triclinic MgCd₇Ga₈P₈S₈ (space group #1) was studied in r2SCANh, where its volume per atom equals 22.3 A^3/atom.
Within r²SCAN, a chemically disordered alloy of Mn₀.₂₅Cr₀.₇₅Au₄ (space group #87) is found to have a mean magnitude of m_s(Cr) inside atomic spheres of 3.78 μ_B and a mean magnitude of m_s(Mn) inside atomic spheres of 4.33 μ_B.
trigonal W₃MoSe₆S₂ (space group #156) was studied in r2SCAN+rVV10, where its energy above the convex hull equals 12 meV/atom, its energy of cohesion equals 5.18 eV per atom, its density equals 8.21 g/cm^3 and its formation energy per atom including spin-orbit coupling equals -0.696 eV per atom.
orthorhombic Rh₂GeSb (space group #26) was studied in r²SCAN, where its average Bader volume of Rh equals 17.3 Å3, its average Bader volume of Ge equals 15.0 Å3 and its average Bader volume of Sb equals 18.6 Å3.
Within PET-OMat-S (machine-learned potential), In2GaN3 (space group P3m1) is found to have an average κ_L at room temperature of 54.44 W m-1 K-1, a κ_L (⊥ c, 300 K) of 55.75 W m-1 K-1, a κ_L along the c axis at room temperature of 51.81 W m-1 K-1 and an orientation-averaged phonon thermal conductivity at room temperature for isotopically pure material of 55.68 W m-1 K-1.
Within GFN1-xTB (tight binding), Nb2WMoSe8 (space group Pmm2) (+2.25% uniaxial strain along [100]) (remark: doubtful: it relaxed to a cell whose proportions differ from the given one's by over 8%) is found to have a volume per atom of 18.8 A^3/atom.
triclinic KAgHgBr₆ (space group #1) was studied in r2SCAN+rVV10, where its V_zz(K) equals -1.14 ×10²¹ V/m², its potassium electric field gradient (EFG) asymmetry parameter equals 0.57, its absolute value of the nuclear quadrupole coupling constant of potassium equals 1.66 MHz, its highest K NQR frequency equals 0.876 MHz, its V_zz(Ag) equals -11.9 ×10²¹ V/m² and its silver electric field gradient (EFG) asymmetry parameter equals 0.47.
rhombohedral Be₂Zn₃S₃Se₂ (space group #160) was studied in PET-OMat-S (machine-learned potential), where its wavenumber of the lowest-lying optical phonon at the Brillouin zone centre (negative if imaginary) equals 47.18 cm⁻¹, its average κ_L at room temperature equals 13.63 W m-1 K-1, its κ_L (⊥ c, 300 K) equals 15.67 W m-1 K-1, its κ_L along the c axis at room temperature equals 9.565 W m-1 K-1 and its orientation-averaged phonon thermal conductivity at room temperature for isotopically pure material equals 14.58 W m-1 K-1.
Within r2SCAN+U, trigonal K₂Fe(AsO₄)₂ (space group #147) is found to have an average spin moment m_s per Fe site including the moments it induces of 4 μ_B.
As measured, AuIn2 (Fm-3m) has a superconducting temperature of 0.208 K (fixed-point device reference value). blue gold (AuIn₂) was studied in r²SCAN, where its total e–ph coupling constant equals 0.41, its relative contribution of the three lowest phonon branches to λ equals 53 %, its superconducting T_c equals 0.16 K, its anisotropic superconducting transition temperature equals 0.17 K, its Tc (McMillan) equals 0.20 K and its Tc (Allen-Dynes) equals 0.21 K.
Within r2SCAN shifted to the HSE06 gap, NaCaBiO3 (space group C2/c) is found to have an index of refraction at 29° to the a-axis for a wavelength of 589 nm of 2.28, a n_b(589 nm) of 2.45 and a refractive index (589 nm, 50° from c) of 2.47.
Within HSE, monoclinic Na₃NdEr₂Te₆ (space group #12) (remark: 4f levels left out) is found to have a computed direct gap E_g^dir of 2.41 eV, a computed SOC-corrected band gap of 1.47 eV and a computed direct gap E_g,dir with spin-orbit coupling included of 2.28 eV.
cubic MgLu₃O (space group #221) (+2% isotropic strain within the (111) plane) was studied in HSE, where its computed bandgap equals 0.00 eV.
orthorhombic Cr₂MnSi₆ (space group #21) was studied in r²SCAN, where its V_zz(Cr) equals -1.87 ×10²¹ V/m², its chromium electric field gradient (EFG) asymmetry parameter equals 0.75, its absolute value of the nuclear quadrupole coupling constant of chromium equals 6.77 MHz, its highest Cr NQR frequency equals 3.68 MHz, its V_zz(Mn) equals 2.18 ×10²¹ V/m² and its manganese electric field gradient (EFG) asymmetry parameter equals 0.01.
Within r2SCAN+rVV10, orthorhombic Cs₂S₅ (space group #19) is found to have a bulk modulus B_0 of 14 GPa.
Within r2SCAN+U, triclinic Na₅U₂Cl₁₂ (space group #2) is found to have a uranium 6d density of states at the Fermi energy per eV per uranium atom of 0.046, a uranium 5f density of states at the Fermi energy per eV per uranium atom of 4.88 and a chlorine 3p density of states at the Fermi energy per eV per chlorine atom of 0.072.
Y3O4Br (space group Cmcm) was studied in r2SCAN+U ΔSCF, scaled to measurement, where its est. first 4f-to-5d transition energy of Ce(III) in absorption equals 3.41 eV.
Within HSE06+SOC, n-type conduction in triclinic CdSnGeAsP (space group #1) is found to have a maximum PF/τ at room temperature of 7.4 ×10¹⁰ W/(m K² s), a maximum PF/τ at 600 K of 25 ×10¹⁰ W/(m K² s) and a maximum PF/τ at 900 K of 47 ×10¹⁰ W/(m K² s).
Within PET-MAD-S 1.6 (machine-learned potential), orthorhombic Ag₃BrI₂ (space group #44) is found to have a volume per atom of 33.8 A^3/atom.
monoclinic RbLiPbO₂ (space group #12) was studied in r2SCAN+rVV10, where its volume per atom equals 19.1 A^3/atom.
Within r2SCAN+rVV10, monoclinic C₆H₁₂CuN₂O₄ (space group #14) is found to have a C 2p orbital occupancy per atom of 2.5, a centroid of the occupied C 2p PDOS (E_VBM = 0) of -6.07 eV, an O 2p orbital occupancy per atom of 4.7 and a centroid of the occupied O 2p PDOS (E_VBM = 0) of -3.94 eV.
monoclinic BaAgSn₂S₆ (space group #15) was studied in r2SCAN+rVV10 (remark: elastically unstable), where its C44 equals 15.0 GPa, its C55 equals 19.3 GPa, its C66 equals -0.6 GPa, its C15 equals 5.0 GPa, its C25 equals -3.3 GPa and its C35 equals -3.2 GPa.
Within r²SCAN, orthorhombic TiMoB₄ (space group #71) (remark: metallic, and in good metals electrons carry most of the heat) is found to have a Pugh's ratio B/G of 1.28, a speed of longitudinal sound waves of 9.94 km/s, a v_t of 6.15 km/s, a Debye velocity of 6.78 km/s, a Debye temperature of 987 K and a minimum lattice thermal conductivity of 3.0 W m-1 K-1.
Na4CdTl3 (space group P-4m2) was studied in r²SCAN, where its ε″ (interband, 3 eV) equals 10 and its ε″ (interband, 5 eV) equals 2.0.
tetragonal Ca₇Ni₄Sn₁₃ (space group #83) was studied in r²SCAN, where its 400–700 nm absorption cross section per volume of a sphere in water in the small-particle limit equals 14 μm²/μm³ and its 700–1350 nm absorption cross section per volume of a sphere in water in the small-particle limit equals 5.7 μm²/μm³.
Tl3Mn2F7 (space group I4/mmm) was studied in r²SCAN (remark: with a line 90% as strong at 384 cm⁻¹), where its frequency of the most intense IR-active mode equals 150 cm⁻¹.
Co₂MnSn(110)/aluminum arsenide (110) was studied in r2SCAN+rVV10 (remark: this method failed a lab check: work of separation), where its ideal work of separation equals 1.98 J m⁻².
Experiment gives BN (hexagonal layered, P63/mmc) a smallest direct gap of 6.36 eV (film, 300 K, photocurrent excitation spectroscopy). Within r2SCAN+rVV10, w-BN is found to have a computed direct band gap of 8.984 eV.
I-42d AgGaSe2(110) on Fm-3m CaF2(111) was studied in r2SCAN+rVV10 with HSE06 band edges, where its VBM of AgGaSe₂ relative to CaF₂ equals 4.78 eV and its CBM of AgGaSe₂ relative to CaF₂ equals -3.32 eV.
A Ge vacancy (V_Ge) in orthorhombic GeP₂ (space group #55) (site multiplicity 4, Wyckoff letter h, frac. coords 0.2 0.77 0.5) was studied in r2SCAN+rVV10 with HSE06 band edges (remark: further charges may be stable), where its acceptor level (−/0) above E_v equals 1.32 eV and its acceptor level (−/0) below E_c equals 0.32 eV.
Within HSE, orthorhombic Sr₃C (space group #67) is found to have a near-Fermi-level density of states (DOS, window half-width ≈ 0.2 eV) of 0.721 states/eV per atom.
1L tin monoxide supported on lead(100) was studied in r2SCAN+rVV10, where its unrelaxed W_sep equals 0.288 J m⁻², its interfacial spacing equals 3.418 Å, its contact work function equals 4.010 eV and its VL shift on addition of the two-dimensional layer equals -0.146 eV.